Computed values

With DFT-LDA, we obtain for CuBaB₂O₅ (space group C2, no. 5) a volume of 12 Å^3/atom. Experiment gives it a volume of 13.04 Å³/atom (diffraction).